DFT results

r²SCAN run on orthorhombic Hf2SeS2 (Immm, #71) finished: volume = 20.8 Å³/atom
HSE run on tetragonal BiAgRb2Cl6 (1 0 0) surface (I4/m, #87), film thickness 11.0 Å finished: calculated smallest direct gap = 3.282 eV
r²SCAN+rVV10 run on P-421c Pd4S(110) on F-43m CdTe(110) (remark: this method failed a lab check: work of separation) finished: work of separation = 1.76 J/m²
GGA-PBEsol run on LaNiAl (P-6m2) finished: volume = 21.2 Å³/atom
r²SCAN run on cubic IrTiSr2O6 (Fm-3m, #225) finished: interband ε2 (3 eV) = 7.2, interband ε2 (5 eV) = 5.4
r²SCAN+rVV10 with HSE06 band edges run on orthorhombic SiS2, H_i, at the defect's most favorable μ limit finished: formation energy with Fermi level at valence band top (charge +1) = 0.14 eV, formation energy with Fermi level at valence band top (charge 0) = 2.78 eV, formation energy with Fermi level at valence band top (charge -1) = 4.55 eV
r²SCAN run on orthorhombic SnHf3C (Cmcm, #63) finished: field gradient Vzz (Sn) = 15.7 ×10²¹ V/m², field gradient's asymmetry (Sn) = 0.50, field gradient Vzz (C) = -0.14 ×10²¹ V/m², field gradient's asymmetry (C) = 0.05
r²SCAN+rVV10 run on trigonal Nb3SBrCl6 (P3m1, #156) finished: energy above hull = 0.0 meV/atom, cohesive energy = 4.57 eV/atom, density = 4.04 g/cm³
r²SCAN+rVV10 run on Ca2N (R-3m) finished: shear modulus = 16.3 GPa, Young's modulus = 42.6 GPa, Poisson ratio = 0.31, density = 2.20 g/cm³, hydrostatic bulk modulus = 34.9 GPa, universal anisotropy index = 12; vs measured: bulk modulus = 45 GPa (synchrotron powder XRD in a diamond-anvil cell at room temperature)
HSE run on rhombohedral Zr2Mg3 (R-3m, #166), (0001)-plane biaxial strain: +3%, cell clamped out of plane finished: lowest optical phonon at the zone centre (negative if imaginary) = 64.03 cm⁻¹
r²SCAN+rVV10 run on monoclinic Cu3Tl2Br8 (C2/m, #12) finished: net magnetic moment = 0.00 μB/atom
HSE run on triclinic VEuSiO5 (P-1, #2) finished: sizes of the largest moments within atomic spheres (Eu) = 6.28 μB, sizes of the largest moments within atomic spheres (V) = 1.39 μB
r²SCAN run on cubic AlIrTcTa (F-43m, #216) finished: states at Fermi level with spin-orbit coupling = 0.03 per eV per atom
DD-r²SCANH run on tetragonal BeK2GeTe4 (I-4, #82), +2% equibiaxial strain in (001) finished: calculated smallest direct gap = 2.337 eV
Boltzmann equation in r²SCAN+U run on rhombohedral Nb3TiO6 (R-3, #148), temperature: 300, grain: 50 finished: mean lattice thermal conductivity at 300 K by the Boltzmann equation in r2SCAN+U = 12.77 W/(m K), lattice thermal conductivity in its worst direction at 300 K by the Boltzmann equation in r2SCAN+U = 12.07 W/(m K), ratio of the best direction's lattice thermal conductivity to the worst's at 300 K by the Boltzmann equation in r2SCAN+U = 1.17, mean width of the phonons, as a share of their frequency, at 300 K by the Boltzmann equation in r2SCAN+U = 1.11 %, share of the lattice thermal conductivity that is tunnelling between modes at 300 K by the Boltzmann equation in r2SCAN+U = 2.47 %, mean lattice thermal conductivity in r2SCAN+U at 300 K in grains of 50 nm = 4.6 W/(m K)
PET-OMat-S (machine-learned potential) run on NiCuPb2 (P-3m1) finished: formation energy = 0.12 eV/atom